Compound, Symmetry, System, Theory, Mn²⁺ emission energy [eV]
hexagonal MgCsI₃, No. 194, ion: Mn2+, "a hybrid's calculation of manganese's light (HSE06 ΔSCF on r2SCAN+U's structure, scaled to measurement)", 1.87
rhombohedral VZnLiO₄, No. 146, -, "a hybrid's calculation of manganese's light (HSE06 ΔSCF on r2SCAN+U's structure, scaled to measurement)", 2.16
åkermanite (MgCa₂Si₂O₇), -, -, "a hybrid's calculation of manganese's light (HSE06 ΔSCF on r2SCAN+U's structure, scaled to measurement)", 2.37
tetragonal CdCaClF₃, No. 129, ion: Mn2+, "a hybrid's calculation of manganese's light (HSE06 ΔSCF on r2SCAN+U's structure, scaled to measurement)", 2.30
perovskite KZnF3, Pm-3m, -, "a hybrid's calculation of manganese's light (HSE06 ΔSCF on r2SCAN+U's structure, scaled to measurement)", 2.14